First-principles data

- Ba3Bi4O12 (Im-3m): r2SCAN density of states at the Fermi energy 0.081 per eV per atom
- Gd6O(CO3)6(OH)4 (P3): PBEsol ΔSCF, scaled to measurement predicted lowest Ce³⁺ 4f → 5d excitation energy 3.64 eV
- Ba2CuO3 (Immm), (101) face, Ba-terminated, with O beneath: r2SCAN (remark: The ionisation energy lies outside the usual range, so it may be wrong) E_surf 0.98 J/m^2
- Mg3TeSe2 (Cc), Te(Se) center, 4a site at x = 0.39, y = 0.25, z = 0.63, growth conditions giving the lowest defect formation energy: r2SCAN+rVV10 with HSE06 band edges E_f(q = 0, EF = E_VBM) -0.04 eV
- pyrochlore calcium pyrotantalate, (001) biaxial strain, ε = +2%: r2SCAN conduction-band effective mass 0.72 m_0
- LaBi2O4I (P4/mmm), temperature: 300 K: r2SCAN upper cut-off frequency enclosing 50% of the integrated spectral thermal conductivity κ(ω) 63 cm⁻¹, upper cut-off frequency enclosing 90% of the integrated spectral thermal conductivity κ(ω) 244 cm⁻¹
- Sc8Ge3PSe4 (R-3m): r2SCAN principal component of the electric field gradient at the germanium site 0.56 ×10²¹ V/m², (Vxx − Vyy)/Vzz at the Ge site 0.60, magnitude of CQ(Ge) 2.66 MHz, maximum germanium nuclear quadrupole resonance (NQR) frequency 0.431 MHz, principal component of the electric field gradient at the phosphorus site 0.27 ×10²¹ V/m², (Vxx − Vyy)/Vzz at the P site 0.00
- KAg3TiSe4 (P-43m): PBEsol+SOC softest optical mode frequency at q = 0 (negative if unstable) 38.75 cm⁻¹
- InGaN2 (Pmc21), V(N) center, crystallographic site 2b, atomic coordinates (0.5, 0.36, 0.14): r2SCAN with HSE06 band edges (remark: further charges may be stable) E(1+/0) - E_VBM 1.57 eV, E_CBM - E(1+/0) 0.01 eV
- La2MnO4 (I4/mmm): r2SCAN+rVV10 (remark: not the ground state) ΔHf -3.19 eV atom⁻¹
- Ti4CoRh (P4/mmm): r2SCAN real part of the dielectric function at 633 nm 4.1, ε2 at 633 nm 33
- Ti3C2N (Immm): r2SCAN ΔHf -1.40 eV atom⁻¹
- AlSiP (P3m1), H(i) center, in the growth limit that most favours this defect: r2SCAN with HSE06 band edges E_f(q = +1, EF = E_VBM) 0.46 eV, E_f(q = -1, EF = E_VBM) 2.85 eV
- PdF2-type magnesium difluoride, n-type carriers: HSE06 + SOC maximum PF/τ at 300 K 3.0 ×10¹⁰ W/(m K² s), maximum PF/τ at 600 K 8.4 ×10¹⁰ W/(m K² s), maximum PF/τ at 900 K 15 ×10¹⁰ W/(m K² s)
- amorphous Ge14Te76Se10: r2SCAN+rVV10 (remark: a learned potential made the glass) gravimetric density 5.393 g/cm³, Young's modulus E 18.188 GPa, mean coordination number ⟨r⟩ 2.403, mean bond length ⟨d⟩ 2.698 Å, formation energy E_f 0.060 eV atom⁻¹
- Ba2BiSb2 (P4/mbm): r2SCAN+rVV10 ρ × λ (worst axis) 35.4 ×10⁻¹⁶ Ω m²
- HgTe (P3221), Te vacancy, in the growth that favours it most: r2SCAN+rVV10 with HSE06 band edges (remark: further charges may be stable) ΔHf (EF = E_VBM + Eg/2) 0.72 eV
- Al5Te6 (C2/m): r2SCAN-L ΔHf -0.33 eV atom⁻¹
- ScHf3Zr3 (P63/m): r2SCAN Sc 3d PDOS at EF (states/eV/Sc atom) 0.42, Hf 5d PDOS at EF (states/eV/Hf atom) 0.48, Zr 4d PDOS at EF (states/eV/Zr atom) 0.65
- BaCo(CO3)2 (P-1): r2SCAN+U principal component of the electric field gradient at the barium site 0.87 ×10²¹ V/m², (Vxx − Vyy)/Vzz at the Ba site 0.50, magnitude of CQ(Ba) 4.97 MHz, maximum barium nuclear quadrupole resonance (NQR) frequency 2.58 MHz, principal component of the electric field gradient at the cobalt site 8.90 ×10²¹ V/m², (Vxx − Vyy)/Vzz at the Co site 0.44
- CaYZn2Al2 (P-3m1): r2SCAN incompressibility 56 GPa
- V3MnAl2 (P4mm): r2SCAN reflectance dip wavelength 480 nm, reflectivity at the dip wavelength 51 %
- VNi9Sb2 (P4/mmm): r2SCAN (remark: metallic, and in good metals electrons carry most of the heat) K/G 2.41, longitudinal sound velocity 5.69 km s⁻¹, transverse elastic wave velocity vt 2.94 km s⁻¹, average acoustic velocity 3.29 km s⁻¹, Debye temp. 427 K, glass limit of κ_lat 1.2 W/mK
- L12 TaIr3 (Pm-3m): r2SCAN principal component of the electric field gradient at the tantalum site 0.00 ×10²¹ V/m²